Calculated properties

Within PBEsol, L12 Ni3Ge (Pm-3m) (+1.6% uniaxial strain along [111]) is found to have a mean carrier speed at the Fermi energy of 1.626 10⁵ m/s, a Drude plasma energy ħω_p averaged over directions of 1.743 eV, a basal-plane Drude plasma energy ħω_p of 1.757 eV, an intraband plasma energy for polarisation parallel to the c axis of 1.713 eV, a directionally averaged resistivity–mean free path product of 26.03 10⁻¹⁶ Ω m² and a resistivity–mean free path product in the basal plane of 25.46 10⁻¹⁶ Ω m².
Within r2SCAN, CaRhAs (calcium rhodium arsenide) (Pnma, orthorhombic) is found to have a photon-energy span of the hyperbolic band of 0.00 eV, a chroma of 6, a lightness in CIE L*a*b* colour space of 66, a redness (a*) of 6, a CIELAB b* of 2 and a smallest principal value of ħω_p of 2.03 eV.
Within HSE06@PBE, SnGe₂Te₃ (C2/m, monoclinic) is found to have a calculated direct gap Eg,dir of 0.609 eV.
Within r2SCAN, YBe₄Al₄P₈ (yttrium beryllium aluminum phosphide) (P-3m1, trigonal) is found to have a calculated band gap Eg of 0.0 eV.
the Mn-Pd-Sn compound Mn₅PdSn₂ (P4/mmm, tetragonal) was studied in r2SCAN (remark: the magnetic order is undecided), where its maximum local magnetic moment equals 4.06 μB, its spontaneous magnetization equals 0.00 T, its absolute DOS spin polarization at EF equals 0.0 % and its energy of the lowest non-ferromagnetic order relative to the ferromagnetic state equals -99 meV per magnetic atom.
Within r2SCAN, InHfS₂ (indium hafnium sulfide) (R-3m, rhombohedral) is found to have a net spin moment of 0.0 μ_B/atom.
Within PBE, Tl₉Sb₂AsS₉ (P3m1, trigonal) is found to have an enthalpy of formation of -0.3 eV per atom.
Within PBEsol, the (10-10) facet of Co-Ni-Al compound CoNi₂Al₃ (P-3m1, trigonal) (10.5 Å film) is found to have a γ_surf of 2.3 J/m2.
Ba₃Cr₂S₆ (barium chromium sulfide) (R-3m, rhombohedral) was studied in r2SCAN, where its maximum local magnetic moment equals 2.71 μB, its spontaneous magnetization equals 0.00 T and its energy of the lowest non-ferromagnetic order relative to the ferromagnetic state equals -57 meV per magnetic atom.
Within VASP (PBEsol with hybrid band edges), Ag-doped SnSe (10^16.3 cm⁻³) grown at 300 °C with an anion share of 1 is found to have a log₁₀ of the valence-band hole concentration in cm⁻³ of 18.00, an acceptor ionization energy of 0.00916 eV, a common logarithm of the compensating charge per cubic centimetre of 12.02 and a supersaturation of the dopant of -0.250 eV.
Within PBEsol, the Co-Cu compound Co₅Cu₃ (Fmm2, orthorhombic) is found to have a net spin moment of 1.0 μ_B/atom.
Within PBEsol, ferroelectric LiNbO₃ (R3c, rhombohedral) is found to have a C44 of 58.64 GPa, a Poisson's ratio (Hill) of 0.260, an aggregate compressional wave velocity VP of 6.559 km s⁻¹, a speed of sound (shear waves, polycrystal) of 3.736 km s⁻¹ and a θD^el of 564.3 K. As measured, it has a C44 of 59.73 GPa (296 K, ultrasonic velocities), a Poisson's ratio of 0.25, a longitudinal speed of sound of 7300 m/s, or 7.3 km/s (single crystal, quasi-longitudinal wave, about 5 deg from Z axis in Y-Z plane), a transverse speed of sound of 3.777 km/s (trigonal, single crystal, 293 K, Hill average of single-crystal constants, adiabatic, resonance) and a Debye temperature of 571 K (from elastic constants, niobium-rich crystal).